DFT results

wurtzite GaP (P63mc), +3.6% biaxial strain in the (10-10) plane, other dimensions held by HSE06 -> calculated energy gap 1.88 eV [experiment: GaP (P63mc): band gap 2.19 eV (nanostructure, film, 10 K, photoluminescence excitation)]
Mn4Fe3Ga2 (No. 2) by r2SCAN -> calculated energy gap 0.00 eV
SrNd2Al2O7 (No. 139) by r2SCAN (remark: 4f levels left out) -> calculated energy gap 3.77 eV
Pd4AuSn (C2/m), +0.75% uniaxial strain along [001] by r²SCAN+SOC -> calculated energy gap 0.00 eV